{"compound": "Cd4ZnO5", "space_group": "R-3m", "observed": "Cd0.8Zn0.2O (alloy, Fm-3m): optical gap = 2.52 eV (film, Optical gap)", "method": "HSE06", "theoretical bandgap energy [eV]": 1.09}
{"compound": "triclinic Y3CuS6", "space_group": "P-1", "method": "PBEsol+DMFT", "theoretical bandgap energy [eV]": 0.00}